DFT results

According to DFT (r2SCAN), tetragonal Zr4MnCu (space group P4/mcc) has a largest local moment of 3.07 μB, a magnetic polarization J of 0.00 T, a spin polarization ratio at the Fermi energy (absolute value) of 0.00 % and an E(lowest non-FM order) − E(FM) of -116 meV per magnetic atom.
According to r2SCAN+U+rVV10, NiCo2SnO6 (space group Pc) has a largest local moment of 1.65 μB and a magnetic polarization J of 0.00 T.
According to r2SCAN+U, Mn2WO5 (space group Immm) has a largest local moment of 4.06 μB, a magnetic polarization J of 0.00 T and an E(lowest non-FM order) − E(FM) of -10 meV per magnetic atom.
At the r2SCAN+U level, monoclinic BaCuFeF6 (space group P2_1/c) (remark: the magnetic order is undecided) shows a largest local moment of 3.40 μB, a magnetic polarization J of 0.00 T and an E(lowest non-FM order) − E(FM) of -20 meV per magnetic atom.
According to DFT (r2SCAN), orthorhombic BaEuWO5 (space group Pnma) (remark: the magnetic order is undecided) has a largest local moment of 6.66 μB, a magnetic polarization J of 0.72 T and an E(lowest non-FM order) − E(FM) of 2 meV per magnetic atom.
At the DFT (r2SCAN) level, rhombohedral NiRhO3 (space group R-3) shows a largest local moment of 1.28 μB, a magnetic polarization J of 0.24 T, a spin polarization ratio at the Fermi energy (absolute value) of 100 % and an E(lowest non-FM order) − E(FM) of 66 meV per magnetic atom.
According to DFT (r2SCAN), hexagonal CaRh3CuZn (space group P-6m2) has a largest local moment of 0.44 μB, a magnetic polarization J of 0.16 T, a spin polarization ratio at the Fermi energy (absolute value) of 44 % and an E(lowest non-FM order) − E(FM) of 9 meV per magnetic atom.
At the r2SCAN+rVV10 level, spinel tricobalt tetraselenide (space group Fd-3m) (remark: the magnetic order is undecided) shows a largest local moment of 1.99 μB and a magnetic polarization J of 0.00 T.
At the DFT (r2SCAN) level, Sc2VO5 (space group P1) (remark: the magnetic order is undecided) shows a largest local moment of 1.26 μB and a magnetic polarization J of 0.13 T.
According to DFT (r2SCAN), cubic Ba2ScReO6 (space group Fm-3m) has a largest local moment of 0.84 μB, a magnetic polarization J of 0.00 T, a spin polarization ratio at the Fermi energy (absolute value) of 0.00 % and an E(lowest non-FM order) − E(FM) of -15 meV per magnetic atom. As measured, it has an ordered moment of 0.52 μB (powder, for Re, 6 K, elastic neutron scattering).
According to DFT (r2SCAN), tetragonal Ba3NiTe4 (space group I-4m2) has a largest local moment of 0.76 μB, a magnetic polarization J of 0.00 T, a spin polarization ratio at the Fermi energy (absolute value) of 1 % and an E(lowest non-FM order) − E(FM) of -19 meV per magnetic atom.
According to DFT (r2SCAN), Mn5Fe (space group Cmmm) has a largest local moment of 3.55 μB, a magnetic polarization J of 0.00 T, a spin polarization ratio at the Fermi energy (absolute value) of 0.00 % and an E(lowest non-FM order) − E(FM) of -178 meV per magnetic atom.
At the r2SCAN+rVV10 level, monoclinic Ca2RuO5 (space group P2_1/c) shows a largest local moment of 0.99 μB, a magnetic polarization J of 0.24 T and an E(lowest non-FM order) − E(FM) of 5 meV per magnetic atom.
According to DFT (r2SCAN), trigonal Sc4Cr2O9 (space group P-3c1) has a largest local moment of 2.40 μB, a magnetic polarization J of 0.00 T and an E(lowest non-FM order) − E(FM) of -18 meV per magnetic atom.
According to DFT (r2SCAN), V2CoRuAs2 (space group P21/m) has a largest local moment of 1.80 μB, a magnetic polarization J of 0.00 T and an E(lowest non-FM order) − E(FM) of -124 meV per magnetic atom.
At the DFT (r2SCAN) level, Y4Ga3Sn (space group Imm2) (remark: the magnetic order is undecided) shows a largest local moment of 0.08 μB, a magnetic polarization J of 0.01 T, a spin polarization ratio at the Fermi energy (absolute value) of 1 % and an E(lowest non-FM order) − E(FM) of 7 meV per magnetic atom.
According to r2SCAN+U, triclinic MgPdV2O6 (space group P-1) has a largest local moment of 0.73 μB and a magnetic polarization J of 0.00 T.
At the hybrid DFT (HSE06) level, Na8Tl7Ni8ScF48 (space group P312) (remark: the magnetic order is undecided) shows a largest local moment of 1.76 μB, a magnetic polarization J of 0.00 T and an E(lowest non-FM order) − E(FM) of 0.0 meV per magnetic atom.
According to r2SCAN+U, orthorhombic Li5NiO4 (space group Pmmn) has a largest local moment of 1.88 μB, a magnetic polarization J of 0.00 T and an E(lowest non-FM order) − E(FM) of -3.4 meV per magnetic atom.
According to DFT (r2SCAN), Cd3Fe5Ga4S16 (space group P1) (remark: the magnetic order is undecided) has a largest local moment of 3.47 μB, a magnetic polarization J of 0.07 T and an E(lowest non-FM order) − E(FM) of -422 meV per magnetic atom.
At the DFT (r2SCAN) level, tetragonal V8Cr (space group I4/mmm) shows a largest local moment of 0.82 μB, a magnetic polarization J of 0.00 T, a spin polarization ratio at the Fermi energy (absolute value) of 0.00 % and an E(lowest non-FM order) − E(FM) of -9 meV per magnetic atom.
According to r2SCAN+U, monoclinic Ti7O9 (space group C2/m) has a largest local moment of 0.95 μB, a magnetic polarization J of 0.00 T and an E(lowest non-FM order) − E(FM) of -159 meV per magnetic atom.
According to r2SCAN+U, Ni4OF6 (space group P4/mbm) has a largest local moment of 1.73 μB, a magnetic polarization J of 0.00 T and an E(lowest non-FM order) − E(FM) of -29 meV per magnetic atom.
According to DFT (r2SCAN), monoclinic CaMnBeP2 (space group P2_1/m) has a largest local moment of 3.74 μB, a magnetic polarization J of 0.00 T and an E(lowest non-FM order) − E(FM) of -343 meV per magnetic atom.